Simulation summary

[vdW-DF3-opt2] PtBiSn6 in R-3, #148: calculated band gap = 0.00 eV
[PBEsol] WMo3Ge5Si3 in P4mm, #99, neutral germanium-on-silicon antisite defect (Ge_Si) (next to 1 Ge, 1 Mo, 4 Si and 4 W), calculated in a cell of 48 atoms: density of states within about 0.4 eV of the Fermi level = 0.211 states/eV per atom
[r2SCAN+rVV10 with HSE06 band edges] Bi12SiO20(110)/Si(111): valence offset (film less substrate) = -1.81 eV
[r2SCAN] Ca3ZnGa3 in C2/m, #12: resistivity times mean free path along worst axis = 35.4 ×10⁻¹⁶ Ω m²
[r2SCAN] CrPd6Zn in P4/mmm, #123 (remark: metallic, and in good metals electrons carry most of the heat): bulk over shear modulus = 3.13, longitudinal sound speed = 4.74 km/s, transverse sound speed = 2.24 km/s, mean sound speed = 2.52 km/s, Debye temperature = 307 K, minimum lattice thermal conductivity = 0.86 W/(m K)
[an estimate of Ce³⁺'s light (PBEsol ΔSCF and a learned potential's force constants)] KGd3O2NBr3 in Fmmm, #69: estimated Stokes shift of Ce³⁺ = 0.39 eV, estimated width of each of Ce³⁺'s two emission bands at 300 K = 272 meV
[HSE06] tetragonal SrZrO3 in I4/mcm, Al on Zr's site (remark: The perfect crystal gains by a distortion that a defect or a carrier set off in another calculation, so it is probably unstable at 0 K, and these numbers are for the undistorted form): transition level above valence band (+2/+1) = 0.81 eV, transition level below conduction band (+2/+1) = 4.41 eV, transition level above valence band (+1/-1) = 1.22 eV, transition level below conduction band (+1/-1) = 4.01 eV
[r2SCAN] LiRhS2 in P-3m1, #164, 300 K: cubic forces at classical thermal displacements percent of harmonic = 17, four phonon percent of heat carrying phonons scattering = 13, tunnelling percent of conductivity = 2
[LDA] TiRh2In in Fm-3m, #225: calculated band gap = 0.00 eV
[r2SCAN] CaNi2Ge in P63/mmc: absorption of a small sphere in water (400 to 700 nm) = 28 μm²/μm³, absorption of a small sphere in water (700 to 1350 nm) = 6.4 μm²/μm³
[r2SCAN] glassy Ni50B38W12 (remark: a learned potential made the glass): density = 9.79 g/cm³
[r2SCAN+rVV10] CeBr3F in Pmma, #51: hole mass (along a) = 1.2 m_e, hole mass (along c) = 2.2 m_e, hole mass (along b) = 6.1 m_e
[r2SCAN] Sc4NiPd2 in R-3m, #166: interband ε2 (0.5 eV) = 64, interband ε2 (0.75 eV) = 61, interband ε2 (1 eV) = 37, interband ε2 (1.25 eV) = 21, interband ε2 (1.5 eV) = 15, interband ε2 (2 eV) = 9.2
[r2SCAN+rVV10] C4H5N3O4S in P21/c, #14: electron effective mass = 4.70 m_e
[r2SCAN] Zn2Fe2OTe3 in P-4m2, #115: energy above hull = 330 meV/atom, cohesive energy = 3.09 eV/atom, density = 5.81 g/cm³, formation energy with spin-orbit coupling = -0.339 eV/atom
[PBEsol] Ga2TeSSe in Cc, #9: mean electronic relative permittivity = 6.859, long-wavelength refractive index (mean over directions) = 2.619
[HSE06] Ti2Fe2Rh2GaAl in P-4m2 (remark: doubtful): electron effective mass = 0.54 m_e
[PBEsol] CuLaO2 in R-3m, #166: volume = 13.2 Å³/atom
[r2SCAN+rVV10] SiO2(100) [I-42d] on top of CdSnAs2(110): shortest distance across = 1.78 Å
[r2SCAN+rVV10 with HSE06 band edges] Ge2SiAs3 in C2/m, #12, silicon vacancy (V_Si) (remark: further charges may be stable): transition level above valence band (0/-1) = 0.56 eV, transition level below conduction band (0/-1) = 0.54 eV, transition level above valence band (-1/-2) = 0.84 eV, transition level below conduction band (-1/-2) = 0.26 eV
[HSE06] Ni2Cu2InSb in P-6m2: formation energy = -0.13 eV/atom
[r2SCAN+SOC] MgCdTe2 in I-42d, #122, electron carriers: Seebeck coefficient at 900 K (doping 1e+18 per cm³) = -410 μV/K, Seebeck coefficient at 900 K (doping 1e+19 per cm³) = -221 μV/K, Seebeck coefficient at 900 K (doping 1e+20 per cm³) = -85 μV/K
[MACE-MPA-0 (machine-learned potential)] Zn2Si2P2SbAs in P1, #1: formation energy = -0.19 eV/atom
[r2SCAN] Ni6AlSe2 in I4mm, #107 (remark: doubtful: two programs disagree under PBEsol): mean distance from the Se site to its first shell of neighbours = 2.406 Å